r2SCAN predicts that Ni3RhGa4 intermetallic (space group No. 139) has a number of 4p electrons per gallium atom in filled states of 2.3 and a DOS-weighted average of E − EF over occupied Ga 4p states of -4.79 eV.
r²SCAN+U predicts that MnBO3 (space group No. 15) (for T = 600 K) has an a-axis lattice thermal conductivity of 5.9 W/m·K, a b-axis lattice thermal conductivity of 10 W/m·K and a κL,c of 4.0 W/m·K.
r²SCAN+SOC predicts that free carriers (electrons) in indium gallium sulfide InGaS3 (space group No. 36) has a thermoelectric power (TEP) at 900 K with doping of 1e+18 per cubic centimetre of -524 μV K⁻¹, a thermoelectric power (TEP) at 900 K with doping of 1e+19 per cubic centimetre of -333 μV K⁻¹, a thermoelectric power (TEP) at 900 K with doping of 1e+20 per cubic centimetre of -191 μV K⁻¹ and a thermoelectric power (TEP) at 900 K with doping of 1e+21 per cubic centimetre of -122 μV K⁻¹.
r2SCAN gives interfacial boron impurity on silicon lattice sites, TiN(001) on Si(001) (1.35×10¹⁴ cm⁻²) (remark: an idealized interface; this method failed its lab check) an n-type Schottky barrier ΦBn of 0.72 eV and a barrier height for hole injection from the contact of 0.06 eV.
r²SCAN+rVV10 gives a tetragonal MoSi2(001)/hexagonal AuSn(10-11) stack a W_sep of 2.21 J m⁻², a shortest film–substrate distance of 2.59 Å and a Φ(MoSi2) − Φ(AuSn) of 0.00 eV.
r²SCAN+rVV10 gives the cesium lanthanum yttrium sulfide Cs3LaY2S6 (space group No. 12) (for T = 600 K) an a-axis lattice thermal conductivity of 1.5 W/m·K, a b-axis lattice thermal conductivity of 1.4 W/m·K and a κL,c of 1.1 W/m·K.
r²SCAN+rVV10 gives a-HfO2-Al2O3 (molar ratio 69.3:30.7) (remark: a learned potential made the glass) a mean Born effective charge (BEC) on aluminum atoms of 2.96 e, a mean Born effective charge (BEC) on hafnium atoms of 4.82 e and a mean Born effective charge (BEC) on oxygen atoms of -2.22 e.
BEEF-vdW predicts that a (010)-oriented surface of iridium silicide IrSi (space group No. 14) (d_slab = 6.8 Å) has a workfunction of 5.0 eV. Measurements on IrSi (Pnma) find a work function of 5.08 eV (photoemission in UHV).
MACE-MPA-0 (machine-learned potential) gives FeGaAl (space group Pmmm) a G_VRH of 67.54 GPa, a VRH-averaged elastic modulus E of 168.2 GPa, a ν (Hill average) of 0.245, a longitudinal acoustic velocity (polycrystalline average) of 6.004 km/s, a S-wave velocity of the polycrystalline material of 3.488 km/s and an elastic Debye temperature θD of 465.1 K.
r²SCAN+rVV10 with HSE06 band edges predicts that cubic PtSn2(111) on cubic GaAs(111)B (remark: this method failed a lab check: a barrier's change between two metals on one substrate) has a ΦBn of 0.97 eV and a ΦBp of 0.34 eV.
r2SCAN gives the calcium rhodium platinum antimonide Ca2Rh3PtSb4 (space group No. 115) a hyperbolic window width of 0.00 eV and an average interband dielectric loss factor ε″ over the 800–2500 nm band of 33.
r2SCAN predicts that Sr2Pd4GaSi3 (space group P-4m2) has a Sr 4d PDOS at EF (states/eV/Sr atom) of 0.49, a Pd 4d PDOS at EF (states/eV/Pd atom) of 0.26, a Ga 4s PDOS at EF (states/eV/Ga atom) of 0.045, a Ga 4p PDOS at EF (states/eV/Ga atom) of 0.54 and a Si 3p PDOS at EF (states/eV/Si atom) of 0.57.
r2SCAN predicts that CrPd3Au2 (space group Cmmm) has a N(EF) including spin-orbit coupling of 0.77 per eV per atom.
r²SCAN+rVV10 predicts that the silver zinc indium telluride AgZnInTe3 (space group No. 8) has a magnetic moment per atom of 0.0 μ_B/atom.
HSE06 predicts that the rubidium copper nickel fluoride Rb2Cu2NiF6 (space group No. 12) has a calculated band gap of 3.4 eV.
HSE06 predicts that a C-for-O substitution (CO) in magnesium oxide MgO has an emission FWHM at 300 K for hole capture in charge state -1 of 0.73 eV.
PET-MAD-S 1.6 (machine-learned potential) gives a (010)-oriented surface of TiRu6Al5 intermetallic (space group No. 65) (d_slab = 12.7 Å) a γ_surf of 2.4 J m⁻².
HSE03 predicts that a (100)-oriented surface of zinc selenide ZnSe (space group No. 59) (d_slab = 6.0 Å) has a surface IP of 6.4 eV. In experiments on ZnSe (F-43m), the surface ionisation energy is 6.7 eV (sum of band gap and electron affinity).
r²SCAN+SOC predicts that free carriers (electrons) in zinc molybdenum oxide ZnMoO4 (space group No. 15) has a thermoelectric power (TEP) at 300 K with doping of 1e+18 per cubic centimetre of -671 μV K⁻¹, a thermoelectric power (TEP) at 300 K with doping of 1e+19 per cubic centimetre of -473 μV K⁻¹, a thermoelectric power (TEP) at 300 K with doping of 1e+20 per cubic centimetre of -277 μV K⁻¹ and a thermoelectric power (TEP) at 300 K with doping of 1e+21 per cubic centimetre of -101 μV K⁻¹.
r²SCAN with HSE06 band edges predicts that a Cl-for-O substitution (ClO) in SrB2O4 (space group No. 60) (8d site (0.09, 0.24, 0.59)) has a transition level (+1/-1) above Ev of 4.53 eV and a transition level (+1/-1) below Ec of 2.31 eV.
r²SCAN with HSE06 band edges predicts that a Sr self-interstitial (Sr_i) in strontium hafnium oxide Sr2Hf3O8 (space group No. 12) (remark: further charges may be stable) has a number of unpaired electrons per defect of charge +2 of 0.00 and a number of unpaired electrons per defect of charge +1 of 1.
r2SCAN predicts that ScHfPd2Al4 intermetallic (space group No. 38) has a number of 3d electrons per scandium atom in filled states of 1.8, a DOS-weighted average of E − EF over occupied Sc 3d states of -1.94 eV, a number of 5d electrons per hafnium atom in filled states of 3.0, a DOS-weighted average of E − EF over occupied Hf 5d states of -2.25 eV, a number of 4d electrons per palladium atom in filled states of 9.3 and a DOS-weighted average of E − EF over occupied Pd 4d states of -4.28 eV.
HSE06 gives the (01-1) surface of C30H26Cu3N4O10 (space group P-1) (ending in H (out of CH) over H (out of CH2), half a plane of H, C, C (out of CH) and 2 H, from the bulk band edges) a surface electron affinity (EA) of 3.2 eV.
r2SCAN gives Ga2Zn4Mg2LiNaO10 (space group No. 4) a volume of 12 Å^3/atom.
r²SCAN+U predicts that CoF3 (space group C222) has a hole mass parallel to the c-axis of 4.0 m₀.
r2SCAN gives IrPt2Zn4 intermetallic (space group No. 65) a mean Ir Bader volume of 20.4 Å^3, a mean Pt Bader volume of 19.2 Å^3 and a mean Zn Bader volume of 11.9 Å^3.
r²SCAN+rVV10 gives the silver scandium telluride AgScTe2 (space group No. 164) a B0 of 60 GPa.
rVV10 gives GeSnS2Se2 (space group No. 8) (remark: doubtful: the gap is so narrow that the bands may be inverted) a directionally averaged hole effective mass (harmonic mean) of 0.733 m₀.
r2SCAN predicts that the (021) surface of MnPd6Zn5 (space group Cmmm) has a γ_surf of 1.6 J m⁻².
r²SCAN+rVV10 predicts that tetradymite-type Bi2Te2Se (space group R-3m) has an electron eff. mass (ab plane) of 0.10 m₀ and an effective mass of electrons along the crystallographic c axis of 0.29 m₀.
r²SCAN+SOC predicts that hole carriers in Al2Si2O7 (space group No. 15) has a thermoelectric power (TEP) at 900 K with doping of 1e+18 per cubic centimetre of 826 μV K⁻¹, a thermoelectric power (TEP) at 900 K with doping of 1e+19 per cubic centimetre of 628 μV K⁻¹, a thermoelectric power (TEP) at 900 K with doping of 1e+20 per cubic centimetre of 429 μV K⁻¹ and a thermoelectric power (TEP) at 900 K with doping of 1e+21 per cubic centimetre of 233 μV K⁻¹.
EAM (force field) predicts that TaW7 intermetallic (space group No. 12) (+1.6% strain along [100], no Poisson relaxation) has a strain-induced change in total energy of 5.962 meV per atom and a uniaxial normal stress (compression negative) of 7.286 GPa.